Calculated properties

a (120)-oriented epsilon-Fe<sub>2</sub>O<sub>3</sub> surface (top layer O (out of Fe<sub>2</sub>O<sub>4</sub>), then half a plane of O, half a plane of Fe<sub>2</sub>O<sub>2</sub>, half a plane of Fe<sub>4</sub>O<sub>4</sub>, half a plane of Fe<sub>2</sub>O<sub>2</sub>, half a plane of O, Fe, Fe<sub>2</sub>O<sub>3</sub> (out of Fe<sub>2</sub>O<sub>4</sub>) and O, from the bulk band edges) was studied in r2SCAN+U, where its surface ionization energy equals 7.11 eV. In experiments on Fe2O3 (hematite (alpha, corundum type), R-3c), the surface ionisation energy is 6.6 eV (film, photoelectron spectroscopy).
Within r2SCAN+U, NiTeO<sub>4</sub> [I4<sub>1</sub>md] (temperature: 300) is found to have a share of the heat-carrying phonons' scattering that is by four-phonon collisions at 300 K by the Boltzmann equation in r2SCAN+U of 3.8 % and a free path beyond which half of the heat is carried at 300 K by the Boltzmann equation in r2SCAN+U of 70.0 nm.
TaNiGa [F-43m] was studied in DFT-r2SCAN, where its highest phonon frequency equals 305 cm-1, its highest longitudinal phonon frequency at gamma equals 305 cm-1, its mean phonon frequency equals 196 cm-1, its Debye temperature of the mean phonon frequency equals 376 K, its widest phonon gap equals 22 cm-1 and its zero point energy equals 36.4 meV/atom.
Within DFT-r2SCAN, IrBiP [P2<sub>1</sub>/c] is found to have a shear modulus of 88.7 GPa, a Young's modulus of 220 GPa, a Poisson ratio of 0.24, a density of 12 g/cm³, a hydrostatic bulk modulus of 141 GPa and a universal anisotropy index of 0.40.
Within r2SCAN with spin–orbit coupling, p-type carriers in Y<sub>4</sub>C<sub>3</sub> [I-43d] (remark: The undoped crystal's own electrons and holes change the coefficient by 10 μV/K or more up to 10¹⁸ per cm³ at 900 K, and the second set's often at heavier doping and lower temperature too. Those values hang on the gap, and on giving electrons and holes the same relaxation time. r2SCAN usually makes a gap too narrow. HSE06 gives these bands a gap of 1.13 eV) is found to have a Seebeck coefficient at 600 K (doping 1e+18 per cm³) of 532 μV/K, a Seebeck coefficient at 600 K (doping 1e+19 per cm³) of 336 μV/K, a Seebeck coefficient at 600 K (doping 1e+20 per cm³) of 157 μV/K and a Seebeck coefficient at 600 K (doping 1e+21 per cm³) of 47 μV/K.
Within DFT-r2SCAN, BaLaMg<sub>4</sub> [F-43m] is found to have an elastic constant (C11) of 49.8 GPa, an elastic constant (C12) of 19.3 GPa and an elastic constant (C44) of 18.7 GPa.
Within DFT-r2SCAN, Au<sub>6</sub>Zn<sub>7</sub> [R-3m] is found to have a resistivity times mean free path along worst axis of 16.4 ×10⁻¹⁶ Ω m².
Conduction electrons in β-NaBH<sub>4</sub> [P4<sub>2</sub>/nmc] was studied in HSE06 with spin–orbit coupling, where its highest power factor over relaxation time (with a coefficient of at least 100 microvolt per K, 300 K) equals 13 ×10¹⁰ W/(m K² s).
Within PET-MAD-S 1.6 (machine-learned potential), IrGa4Al [I4/mcm] is found to have an elastic constant C44 of 35.01 GPa, a Poisson's ratio (Hill average) of 0.266, a longitudinal speed of sound in a polycrystal of 4.600 km/s, a transverse speed of sound in a polycrystal of 2.597 km/s and an elastic Debye temperature of 337.6 K.
Sr<sub>2</sub>ZrF<sub>8</sub> [C2/m] was studied in DFT-r2SCAN, where its energy of formation equals -4.13 eV/atom.
Within DFT-r2SCAN, Hf<sub>2</sub>TiAlC [P4/mmm] is found to have a field gradient Vzz (C) of -0.74 ×10²¹ V/m² and a field gradient's asymmetry (C) of 0.00.
Sc<sub>4</sub>GeTe<sub>3</sub> [Cmmm] was studied in DFT-r2SCAN, where its plasma energy equals 3.2 eV, its root mean square Fermi speed equals 0.44 ×10⁶ m/s, its states of both spins at Fermi level equals 0.51 per eV per atom, its electron phonon coupling lambda equals 0.27, its transport electron phonon coupling equals 0.32 and its phonon energy below which half of the transport coupling lies equals 20 meV.
Within HISS, Sr<sub>3</sub>Sn<sub>2</sub>O<sub>7</sub> [Cmcm] is found to have a computed widest gap near the Fermi level of 5.096 eV and a computed gap between filled and empty levels of 5.096 eV.
La<sub>4</sub>Ag<sub>2</sub>AuGa [R-3m] was studied in DFT-r2SCAN, where its bulk modulus equals 60 GPa.
Sc<sub>8</sub>CoIn<sub>3</sub> [P6<sub>3</sub>mc] was studied in DFT-r2SCAN, where its volume equals 22.0 Å³/atom.
Y5P4Se [Immm] was studied in DFT-r2SCAN, where its interband ε2 (0.5 eV) equals 13, its interband ε2 (0.75 eV) equals 2.5, its interband ε2 (1 eV) equals 0.97, its interband ε2 (1.25 eV) equals 0.56, its interband ε2 (1.5 eV) equals 0.63 and its interband ε2 (2 eV) equals 5.8.
Within r2SCAN+rVV10, at 300 K with vibrations, Cs<sub>2</sub>SnSe<sub>2</sub>S [C2/m] is found to have a volume at 300 K with vibrations by r2SCAN of 38.70 Å³ per atom.
Within DFT-r2SCAN, W<sub>2</sub>AlB [P6<sub>3</sub>/mmc] is found to have a reflectance (450 nm) of 41 %, a reflectance (550 nm) of 43 %, a reflectance (633 nm) of 46 % and a reflectance (650 nm) of 46 %.
Within LAK, GaAl<sub>4</sub>As<sub>4</sub>Sb [Cm] is found to have a mean electron mass of 0.12 m_e.
SrZn<sub>2</sub>In<sub>2</sub> [I4/mmm] was studied in DFT-r2SCAN (remark: metallic, and in good metals electrons carry most of the heat), where its bulk over shear modulus equals 1.63, its longitudinal sound speed equals 3.85 km/s, its transverse sound speed equals 2.24 km/s, its mean sound speed equals 2.48 km/s, its Debye temperature equals 258 K and its minimum lattice thermal conductivity equals 0.56 W/(m K).
Al<sub>5</sub>Sb<sub>3</sub>Te<sub>3</sub> [Pmm2] (evaluated at temperature T = 600 K) was studied in r2SCAN+rVV10, where its median speed (heat carriers along the worst direction) equals 1.2 km/s and its median lifetime (heat carriers along the worst direction) equals 16 ps.
Within r2SCAN+U, Ni<sub>2</sub>CrTi<sub>3</sub>(PO<sub>4</sub>)<sub>6</sub> [R3] (evaluated at temperature T = 600 K) is found to have a lattice thermal conductivity of 2.3 W/(m K), an isotopically pure lattice thermal conductivity of 2.3 W/(m K), a lattice thermal conductivity in 100 nm grains of 2.0 W/(m K), a lattice thermal diffusivity of 0.76 mm²/s, an isochoric heat capacity of 2.99 MJ/(m³ K) and a heat capacity weighted anharmonic linewidth percent of frequency of 4.7.
Bi vacancy in BiPO4 [P21/m] was studied in r2SCAN with HSE06 band edges, where its zero phonon line (electron capture at charge -2) equals 3.16 eV, its relaxation energy (electron capture at charge -2) equals 1.36 eV, its mean phonon energy (electron capture at charge -2) equals 68 meV, its lower bound on the Huang Rhys factor (electron capture at charge -2) equals 19.9, its classical barrier to nonradiative capture (electron capture at charge -2) equals 0.60 eV and its emission peak if radiative (electron capture at charge -2) equals 1.80 eV.
NbOBr<sub>2</sub> [C2] was studied in r2SCAN+rVV10 and r2SCAN, where its elastic constant (C46) equals -3.1 GPa.
La<sub>4</sub>AuAsTe<sub>2</sub> [P2/m] was studied in r2SCAN+rVV10, where its magnetisation equals 0.027 T and its spin polarisation at Fermi level equals 3 %.
Within DFT-r2SCAN, a (21-31)-oriented Zr<sub>5</sub>Bi surface [P-62m] is found to have a surface energy of 1.36 J/m2.
Within DFT-r2SCAN, Y<sub>3</sub>O<sub>2</sub>(SeO<sub>3</sub>)<sub>2</sub>Cl [Pnma] (evaluated at temperature T = 600 K) is found to have a lattice thermal conductivity of 1.1 W/(m K), an isotopically pure lattice thermal conductivity of 1.1 W/(m K), a lattice thermal conductivity in 100 nm grains of 1.1 W/(m K), a lattice thermal diffusivity of 0.47 mm²/s, an isochoric heat capacity of 2.43 MJ/(m³ K) and a heat capacity weighted anharmonic linewidth percent of frequency of 5.2.
Within r2SCAN with HSE06 band edges, P substituting for Si in Lu<sub>2</sub>Si<sub>2</sub>O<sub>7</sub> [C2/m] is found to have a transition level above valence band (+1/-1) of 5.29 eV and a transition level below conduction band (+1/-1) of 1.25 eV.
Sc2WN4 [P21/c] was studied in DFT-r2SCAN, where its net moment equals 0.00 μB/atom.
Within r2SCAN+rVV10, MoSe4I [P-1] is found to have a computed band gap of 1.19 eV.
The (001) surface of Ba4SrSn5O15 [P4/mmm] (ending in SnO2 over BaO, SnO2, BaO, SnO2 and SrO, from the bulk band edges) was studied in DFT-HSE06, where its surface ionization energy equals 6.48 eV.
Within DFT-r2SCAN, Ca<sub>2</sub>Ag<sub>2</sub>Al<sub>3</sub> [C2/m] is found to have a plasma frequency of 4.56 eV, a rms Fermi velocity of 6.44 ×10⁵ m/s, a resistivity times mean free path of 16.7 ×10⁻¹⁶ Ω m², a lowest plasma frequency of 4.29 eV, a highest plasma frequency of 4.84 eV and a resistivity times mean free path along best axis of 15.0 ×10⁻¹⁶ Ω m².